[r2SCAN meta-GGA] orthorhombic Ag3SbS4 (No. 31): vibrational entropy at 50 K = 73.6 J/(mol K), vibrational entropy at 100 K = 146.4 J/(mol K), vibrational entropy at 200 K = 252.8 J/(mol K), vibrational entropy at 298 K = 324.8 J/(mol K), vibrational entropy at 600 K = 459.2 J/(mol K), vibrational entropy at 1000 K = 560.0 J/(mol K)
[PBEsol+DMFT] Co3Ni4 (I4/mmm), at 6 GPa: electronic heat capacity coefficient = 125.09 mJ/(mol K²)
[r2SCAN meta-GGA] Na6CoSe4 (P63mc): Cv (T = 50 K) = 100 J/(mol K), Cv (T = 100 K) = 196 J/(mol K), Cv (T = 200 K) = 250 J/(mol K), Cv (T = 298 K) = 263 J/(mol K), Cv (T = 600 K) = 272 J/(mol K), Cv (T = 1000 K) = 273 J/(mol K)
[r2SCAN+rVV10] rock-salt sodium bromide (NaBr): vibrational entropy at 50 K = 12.2 J/(mol K), vibrational entropy at 100 K = 33.8 J/(mol K), vibrational entropy at 200 K = 63.8 J/(mol K), vibrational entropy at 298 K = 82.8 J/(mol K), vibrational entropy at 600 K = 117.2 J/(mol K), vibrational entropy at 1000 K = 142.6 J/(mol K); vs experimental value: standard entropy = 86.8 J/(mol K) (298.15 K, evaluated compilation)
[r2SCAN meta-GGA] orthorhombic TlAu3Cs4 (No. 25): formation energy relative to the convex hull = 47 meV per atom, E_coh = 2.16 eV per atom, DOS(E_F) = 0.38 per eV per atom, Sommerfeld parameter γ from the bare DOS at E_F = 7.20 mJ/(mol K²), crystallographic density D_x = 6.35 g/cc, energy of formation including the spin-orbit interaction = -0.267 eV per atom
[PBEsol+DMFT] NbCoC2 (P4/mmm): electronic heat capacity coefficient = 6.452 mJ/(mol K²)
[r2SCAN+rVV10] amorphous (HfO2)0.767(SiO2)0.197(Al2O3)0.036 (remark: a learned potential made the glass): S_vib(300 K) = 2.27 k_B per atom, zero-point energy per atom = 75.9 meV per atom
[r2SCAN meta-GGA] LT-magnesium nickel hydride (Mg2NiH4): Cv (T = 50 K) = 13.3 J/(mol K), Cv (T = 100 K) = 41.3 J/(mol K), Cv (T = 200 K) = 76.3 J/(mol K), Cv (T = 298 K) = 98.7 J/(mol K), Cv (T = 600 K) = 135.1 J/(mol K), Cv (T = 1000 K) = 155.4 J/(mol K)
[r2SCAN meta-GGA] orthorhombic VTi3 (No. 63): formation energy relative to the convex hull = 2 meV per atom, E_coh = 4.69 eV per atom, DOS(E_F) = 0.95 per eV per atom, Sommerfeld parameter γ from the bare DOS at E_F = 8.96 mJ/(mol K²), crystallographic density D_x = 4.79 g/cc
[r2SCAN meta-GGA] antiperovskite Mn3SnN (Pm-3m): vibrational entropy at 50 K = 10.0 J/(mol K), vibrational entropy at 100 K = 42.0 J/(mol K), vibrational entropy at 200 K = 100.0 J/(mol K), vibrational entropy at 298 K = 142.0 J/(mol K), vibrational entropy at 600 K = 224.0 J/(mol K), vibrational entropy at 1000 K = 286.0 J/(mol K)
[r2SCAN, harmonic, at constant volume] trigonal K8CsBr (No. 156) (remark: relaxed again to a volume 8% larger than its try's): C_V(298 K) from r2SCAN harmonic phonons = 248 J/(mol K)
[PBEsol+DMFT] D022 titanium trialuminide (TiAl3): electronic heat capacity coefficient = 4.448 mJ/(mol K²)
[r2SCAN+rVV10] tetragonal Al4MnZnSe8 (No. 81): vibrational entropy at 50 K = 56 J/(mol K), vibrational entropy at 100 K = 160 J/(mol K), vibrational entropy at 200 K = 330 J/(mol K), vibrational entropy at 298 K = 452 J/(mol K), vibrational entropy at 600 K = 683 J/(mol K), vibrational entropy at 1000 K = 860 J/(mol K)
[r2SCAN meta-GGA] Mg2Te3O8 (C2/c): Cv (T = 50 K) = 42 J/(mol K), Cv (T = 100 K) = 104 J/(mol K), Cv (T = 200 K) = 196 J/(mol K), Cv (T = 298 K) = 247 J/(mol K), Cv (T = 600 K) = 300 J/(mol K), Cv (T = 1000 K) = 315 J/(mol K)
[r2SCAN meta-GGA] monoclinic manganese thiogallate (MnGa2S4): vibrational entropy at 50 K = 20.3 J/(mol K), vibrational entropy at 100 K = 65.1 J/(mol K), vibrational entropy at 200 K = 145.6 J/(mol K), vibrational entropy at 298 K = 205.1 J/(mol K), vibrational entropy at 600 K = 320.6 J/(mol K), vibrational entropy at 1000 K = 408.1 J/(mol K)
[r2SCAN meta-GGA] cubic Al5CuS8 (No. 216): vibrational entropy at 50 K = 14 J/(mol K), vibrational entropy at 100 K = 69 J/(mol K), vibrational entropy at 200 K = 202 J/(mol K), vibrational entropy at 298 K = 312 J/(mol K), vibrational entropy at 600 K = 538 J/(mol K), vibrational entropy at 1000 K = 711 J/(mol K)
[r2SCAN meta-GGA] tetragonal Nb2La3P2N4 (No. 139): formation energy relative to the convex hull = 81 meV per atom, E_coh = 6.08 eV per atom, DOS(E_F) = 0.20 per eV per atom, Sommerfeld parameter γ from the bare DOS at E_F = 5.2 mJ/(mol K²), crystallographic density D_x = 6.25 g/cc
[r2SCAN, harmonic, at constant volume] Sr2AlGe3 (P3m1): C_V(298 K) from r2SCAN harmonic phonons = 141.6 J/(mol K)
[r2SCAN, harmonic, at constant volume] CsLa2Ir2Si7 (Cmcm): C_V(298 K) from r2SCAN harmonic phonons = 274 J/(mol K)
[r2SCAN meta-GGA] rhombohedral AuPt2Ir (No. 166): formation energy relative to the convex hull = 84 meV per atom, E_coh = 5.39 eV per atom, DOS(E_F) = 0.97 per eV per atom, Sommerfeld parameter γ from the bare DOS at E_F = 9.16 mJ/(mol K²), crystallographic density D_x = 20.84 g/cc, energy of formation including the spin-orbit interaction = 0.075 eV per atom
[r2SCAN meta-GGA] G-phase Al16Co7Zr6: Cv (T = 50 K) = 90 J/(mol K), Cv (T = 100 K) = 307 J/(mol K), Cv (T = 200 K) = 554 J/(mol K), Cv (T = 298 K) = 638 J/(mol K), Cv (T = 600 K) = 699 J/(mol K), Cv (T = 1000 K) = 716 J/(mol K)
[PBEsol+DMFT] tetragonal Ir2V (001) (No. 141), 17.3 Å slab: electronic heat capacity coefficient = 12.285 mJ/(mol K²)
[r2SCAN meta-GGA] tetragonal Sn4AuIr3Ba2 (No. 115): formation energy relative to the convex hull = 73 meV per atom, E_coh = 4.68 eV per atom, DOS(E_F) = 0.66 per eV per atom, Sommerfeld parameter γ from the bare DOS at E_F = 15.6 mJ/(mol K²), crystallographic density D_x = 10.51 g/cc, energy of formation including the spin-orbit interaction = -0.477 eV per atom
[r2SCAN meta-GGA] cubic IrLaSi (No. 198): formation energy relative to the convex hull = 0.0 meV per atom, E_coh = 6.34 eV per atom, DOS(E_F) = 0.31 per eV per atom, Sommerfeld parameter γ from the bare DOS at E_F = 2.16 mJ/(mol K²), crystallographic density D_x = 9.05 g/cc, energy of formation including the spin-orbit interaction = -1.088 eV per atom; vs experimental value: Sommerfeld coefficient = 2.799 mJ/(mol K²) (at a low temperature, from the heat capacity, on a polycrystal)